Computed values

MnSeS (space group #160) by r²SCAN+rVV10 → bulk modulus K 36 GPa
ZnSbF6 (space group #148) by DFT (r2SCAN) → F 2p PDOS per atom integrated over occupied states 5.6, band center ε_2p − E_F of occupied F states -5.86 eV
ZnV4AsN2 (space group #187) by DFT (r2SCAN) → zinc electric field gradient (V_zz) -8.47 ×10²¹ V/m², electric field gradient asymmetry η at the zinc nucleus 0.04, Zn quadrupolar coupling magnitude 25.0 MHz, highest NQR transition frequency for Zn 7.50 MHz, arsenic electric field gradient (V_zz) -11.1 ×10²¹ V/m², electric field gradient asymmetry η at the arsenic nucleus 0.15
calcium lanthanum sulphide (CaLa2S4) (space group #122) by DFT (r2SCAN) (remark: signs depend on the cell's orientation) → electronic contribution to the electro-optic coefficient r41 -0.47 pm/V, electronic contribution to the electro-optic coefficient r63 -0.47 pm/V
Sn5Pt3Y2 (space group #72) by DFT (r2SCAN) → DOS(E_F) 0.32 per eV per atom
TaBO4(100) (I4_1/amd)/BaTiO3(110) (P4mm) interface by r²SCAN+rVV10 with HSE06 band edges → VBO (film − the substrate) 0.21 eV, CBO (film − the substrate) 2.22 eV
TaNaS6 (space group #9) by DFT (r2SCAN) → sodium electric field gradient (V_zz) -0.50 ×10²¹ V/m², electric field gradient asymmetry η at the sodium nucleus 0.73, Na quadrupolar coupling magnitude 1.25 MHz, highest NQR transition frequency for Na 0.677 MHz, tantalum electric field gradient (V_zz) 9.92 ×10²¹ V/m², electric field gradient asymmetry η at the tantalum nucleus 0.57
CuNb2Sb3 (space group P-4m2) by TM → V/N 19.2 Å3/atom
GaZnBa (space group #64) by DFT (r2SCAN) → shortest Zn–Ga distance 2.53 Å, shortest Ba–Ga distance 3.59 Å
Ba3SrZn2W2O12 (space group R3m), W vacancy, site 3a at 0 0 0.87 by hybrid DFT (HSE06) → transition level ε(4+/3+) measured from the VBM 0.48 eV, transition level ε(4+/3+) measured down from the CBM 4.01 eV, transition level ε(3+/2+) measured from the VBM 1.66 eV, transition level ε(3+/2+) measured down from the CBM 2.82 eV, transition level ε(2+/+) measured from the VBM 1.89 eV, transition level ε(2+/+) measured down from the CBM 2.59 eV
GaFeCu2 (space group #123) by DFT (r2SCAN) → Cu 3d PDOS at E_F (states/eV/Cu atom) 0.13, Fe 3d PDOS at E_F (states/eV/Fe atom) 1.37, Ga 4s PDOS at E_F (states/eV/Ga atom) 0.046, Ga 4p PDOS at E_F (states/eV/Ga atom) 0.16
Fe3LaBa2O9 (space group #164) by DFT (r2SCAN) → ΔH_f -2.42 eV per atom
Ag5Br6 (space group C2/m) by r²SCAN+rVV10 → Ag 4d PDOS per atom integrated over occupied states 9.9, band center ε_4d − E_F of occupied Ag states -2.77 eV, Br 4p PDOS per atom integrated over occupied states 5.5, band center ε_4p − E_F of occupied Br states -2.83 eV
PuAg2SrCl8 (space group #2) by r²SCAN+rVV10 → magnitude of m_s(Pu) with SOC 3.81 μB
SrTiO3(110) (Pm-3m) with a CsO(011) (Immm) overlayer by r²SCAN+rVV10 → work per unit area to separate the interface into two free surfaces 0.335 J/m², shortest interfacial contact distance 3.12 Å, interface dipole potential -2.16 eV
SnCa5S6 (space group #12) by DFT (r2SCAN) → ⟨q_Bader⟩(Ca) 1.52 e, ⟨q_Bader⟩(Sn) 1.07 e, ⟨q_Bader⟩(S) -1.45 e
CuPtNi2Sc4 (space group #166) by DFT (r2SCAN) → Cu 3d PDOS per atom integrated over occupied states 9.7, band center ε_3d − E_F of occupied Cu states -3.49 eV
Mg6IrTl2 (space group P-62m), (11-20) surface by DFT (r2SCAN) → surface formation energy 0.74 J/m²
In3Cu5Ni4 (space group #156) by DFT (r2SCAN) → ΔH_f 0.00 eV per atom
Li2AuBi (space group F-43m) by hybrid DFT (HSE06) → calculated band gap E_g 0.00 eV
V3SrO8(100) (space group #12), 12.9 Å film by hybrid DFT (HSE06) → surface ionization potential (IP) 6.39 eV
In2Zn3Te6 (space group #146), conduction electrons by HSE06 + SOC → maximum power factor divided by relaxation time at 300 K with a Seebeck coefficient magnitude of at least 100 μV/K 1.5 ×10¹⁰ W/(m K² s)
C54 TiSi2 (space group Fddd), dilute Ge solute by DFT (r2SCAN) (remark: it replaces Si; with a chemical potential of 0.0 eV for the replaced atom) → solution energy E_sol (elemental solute reference) 0.32 eV
ZnS(110) (F-43m) with a SnO2(100) (P4_2/mnm) overlayer by r²SCAN+rVV10 → work per unit area to separate the interface into two free surfaces 0.43 J/m², shortest interfacial contact distance 1.93 Å, interface dipole potential 0.53 eV
HfMnCa2O6 (space group #14) by r²SCAN+U → E_hull 5 meV per atom, density ρ 5.92 g/cm³, formation enthalpy with spin-orbit coupling -3.143 eV per atom
Y3Ni2Al6 (space group Im-3m) by DFT (r2SCAN) → electron population outside the atomic regions per formula unit 0.30
scandium sesquitelluride (Sc2Te3) (space group #12), conduction electrons by r²SCAN + SOC (remark: The undoped crystal's own electrons and holes change the coefficient by 10 μV/K or more up to 10²⁰ per cm³ at 300 K, up to 10²⁰ at 600 K and up to 10²⁰ at 900 K, and the second set's often at heavier doping and lower temperature too. Those values hang on the overlap, and on giving electrons and holes the same relaxation time. r2SCAN can close a real gap. HSE06 gives these bands a gap of 0.22 eV) → (S²σ/τ)_max at T = 300 K 10 ×10¹⁰ W/(m K² s), (S²σ/τ)_max at T = 600 K 25 ×10¹⁰ W/(m K² s), (S²σ/τ)_max at T = 900 K 37 ×10¹⁰ W/(m K² s)
calcium metaniobate (CaNb2O6) (space group #147) by r²SCAN+U → V/N 13.3 Å3/atom [lab value: CaNb2O6 (Pbcn): volume = 12.41 Å³/atom (diffraction)]
Sc4CSeS2 (space group #10) by DFT (r2SCAN) → L* 58, a* -7, CIELAB b* -5, chroma C* 8
Ga2MgTe4 (space group #166) by r²SCAN+rVV10 → DOS-weighted average phonon frequency ω_av 133 cm-1, T_D derived from the average phonon frequency 255 K, width of the largest phonon bandgap 7 cm-1, energy of zero-point lattice vibrations 24.7 meV per atom, specific heat at constant volume at 298 K 0.248 J/(g K)
CaAl2Sb2O7 (space group R32) by DFT (r2SCAN) → shear elastic modulus 29 GPa, modulus of elasticity 77 GPa
K2Ac2US6 (space group C2/m) by r²SCAN+rVV10 → spin splitting between the valence band edges 1.48 eV, conduction band edge splitting ΔE_c between spin channels 0.71 eV